{"compound": "a-In0.61Zn0.24W0.15O1.605", "method": "r²SCAN+rVV10", "remark": "a learned potential made the glass", "phonon entropy Sph (T = 300 K) [k_B per atom]": 2.72, "E_ZPE [meV atom⁻¹]": 62.5}
{"compound": "MnMg3Te4", "space_group": "#115", "method": "r²SCAN+rVV10", "lattice vibrational entropy at 50 K [J/(mol K)]": 60.0, "lattice vibrational entropy at 100 K [J/(mol K)]": 132.8, "lattice vibrational entropy at 200 K [J/(mol K)]": 241.6, "lattice vibrational entropy at 298 K [J/(mol K)]": 314.4, "lattice vibrational entropy at 600 K [J/(mol K)]": 449.6, "lattice vibrational entropy at 1000 K [J/(mol K)]": 550.4}
{"compound": "GaCoW4S8", "space_group": "#216", "method": "PBEsol+DMFT", "electronic specific heat coefficient Cel/T [mJ/(mol K²)]": 37.69}
{"compound": "In6MgCa", "space_group": "#123", "method": "r2SCAN meta-GGA", "energy above the ground-state hull [meV atom⁻¹]": 33, "cohesive energy of the solid [eV/atom]": 2.50, "DOS at EF [per eV per atom]": 0.45, "bare linear specific-heat coefficient γb [mJ/(mol K²)]": 8.48, "ρ [g/cm3]": 6.23}
{"compound": "Al5InSr2Ba3", "space_group": "#187", "method": "r2SCAN meta-GGA", "energy above the ground-state hull [meV atom⁻¹]": 30, "cohesive energy of the solid [eV/atom]": 3.06, "DOS at EF [per eV per atom]": 0.60, "bare linear specific-heat coefficient γb [mJ/(mol K²)]": 15.6, "ρ [g/cm3]": 3.95}
{"compound": "PdRhLa2P2O2", "space_group": "#115", "method": "r2SCAN meta-GGA", "energy above the ground-state hull [meV atom⁻¹]": 25, "cohesive energy of the solid [eV/atom]": 5.90, "DOS at EF [per eV per atom]": 0.36, "bare linear specific-heat coefficient γb [mJ/(mol K²)]": 6.80, "ρ [g/cm3]": 6.78}
{"compound": "SmCo3B2", "space_group": "P6/mmm", "method": "r2SCAN meta-GGA", "energy above the ground-state hull [meV atom⁻¹]": 55, "DOS at EF [per eV per atom]": 0.34, "bare linear specific-heat coefficient γb [mJ/(mol K²)]": 4.80, "ρ [g/cm3]": 8.78, "net moment of the non-4f electrons [μB per formula unit]": 0.00}
{"compound": "Mn3Hf2Ge", "space_group": "#166", "method": "r2SCAN meta-GGA", "energy above the ground-state hull [meV atom⁻¹]": 91, "cohesive energy of the solid [eV/atom]": 4.70, "DOS at EF [per eV per atom]": 0.72, "bare linear specific-heat coefficient γb [mJ/(mol K²)]": 10.14, "ρ [g/cm3]": 10.45, "ΔHf (incl. SOC) [eV/atom]": -0.324}
{"compound": "InTa2S6", "space_group": "P-3m1", "method": "r2SCAN meta-GGA", "energy above the ground-state hull [meV atom⁻¹]": 54, "cohesive energy of the solid [eV/atom]": 4.97, "DOS at EF [per eV per atom]": 0.27, "bare linear specific-heat coefficient γb [mJ/(mol K²)]": 5.85, "ρ [g/cm3]": 5.65, "ΔHf (incl. SOC) [eV/atom]": -0.966}
{"compound": "PdHf3", "space_group": "#123", "method": "PBEsol+DMFT", "electronic specific heat coefficient Cel/T [mJ/(mol K²)]": 7.440}
{"compound": "Hf28Ni66Si6 metallic glass", "method": "r2SCAN meta-GGA", "remark": "a learned potential made the glass", "electronic density of states at the Fermi energy [per eV per atom]": 0.63, "bare linear-in-T coefficient of the electronic specific heat [×10⁻⁴ k_B/K per atom]": 1.8}
{"compound": "orthorhombic PtSi", "space_group": "#62", "method": "r2SCAN meta-GGA", "energy above the ground-state hull [meV atom⁻¹]": 0.0, "cohesive energy of the solid [eV/atom]": 5.86, "DOS at EF [per eV per atom]": 0.22, "bare linear specific-heat coefficient γb [mJ/(mol K²)]": 1.06, "ρ [g/cm3]": 12.29, "ΔHf (incl. SOC) [eV/atom]": -0.665, "lab value": "density = 12.394 g/cm³ (MnP type, X-ray density), formation enthalpy = -120 kJ/mol (298.15 K)"}
{"compound": "CoPd2Ti", "space_group": "#123", "system": "using the HfPd2Co cell parameters", "method": "PBEsol+DMFT", "electronic specific heat coefficient Cel/T [mJ/(mol K²)]": 39.124}
{"compound": "Heusler AlFe2Ti (110) surface", "system": "film 4.1 angstroms in thickness", "method": "PBEsol+DMFT", "electronic specific heat coefficient Cel/T [mJ/(mol K²)]": 28.692}
{"compound": "InNi5V", "space_group": "#123", "method": "r2SCAN meta-GGA", "energy above the ground-state hull [meV atom⁻¹]": 99, "cohesive energy of the solid [eV/atom]": 4.43, "DOS at EF [per eV per atom]": 0.34, "bare linear specific-heat coefficient γb [mJ/(mol K²)]": 5.60, "ρ [g/cm3]": 8.42}
{"compound": "InFeAg2O4", "space_group": "#164", "method": "r²SCAN+U", "CV at 50 K [J/(mol K)]": 42.4, "CV at 100 K [J/(mol K)]": 81.6, "CV at 200 K [J/(mol K)]": 136.8, "CV at 298 K [J/(mol K)]": 164.0, "CV at 600 K [J/(mol K)]": 188.8, "CV at 1000 K [J/(mol K)]": 196.0}
{"compound": "cubic SrVO3", "space_group": "Pm-3m", "method": "PBEsol+DMFT", "electronic specific heat coefficient Cel/T [mJ/(mol K²)]": 7.855, "lab value": "Sommerfeld coefficient = 8.2 mJ/(mol K²) (from about 0.5 to 20 K, by heat-pulse calorimetry, on a polycrystal)"}
{"compound": "FeSrN2", "space_group": "#64", "method": "PBEsol+DMFT", "electronic specific heat coefficient Cel/T [mJ/(mol K²)]": 12.896}
{"compound": "TiCoSi", "space_group": "P4/nmm", "system": "at 5 GPa", "method": "PBEsol+DMFT", "electronic specific heat coefficient Cel/T [mJ/(mol K²)]": 7.722}
{"compound": "Ti2InC", "space_group": "P63/mmc", "system": "-0.75% uniaxial strain along [0001]", "method": "PBEsol+DMFT", "electronic specific heat coefficient Cel/T [mJ/(mol K²)]": 3.148}
{"compound": "V6NO", "space_group": "#148", "method": "PBEsol+DMFT", "electronic specific heat coefficient Cel/T [mJ/(mol K²)]": 20.216}
{"compound": "Bi4Ni", "space_group": "#125", "method": "r²SCAN+rVV10", "energy above the ground-state hull [meV atom⁻¹]": 98, "cohesive energy of the solid [eV/atom]": 2.92, "DOS at EF [per eV per atom]": 0.49, "bare linear specific-heat coefficient γb [mJ/(mol K²)]": 5.75, "ρ [g/cm3]": 11.1, "ΔHf (incl. SOC) [eV/atom]": 0.134}
{"compound": "Ni6CoHf2", "system": "(001) slab, thickness ≈ 12 Å, indices referred to the ordered cell, Ru substituted for the outermost Ni", "method": "PBEsol+DMFT", "electronic specific heat coefficient Cel/T [mJ/(mol K²)]": 27.783}
{"compound": "PdSc2Si", "space_group": "#11", "method": "r2SCAN meta-GGA", "energy above the ground-state hull [meV atom⁻¹]": 39, "cohesive energy of the solid [eV/atom]": 5.07, "DOS at EF [per eV per atom]": 0.20, "bare linear specific-heat coefficient γb [mJ/(mol K²)]": 1.84, "ρ [g/cm3]": 4.95}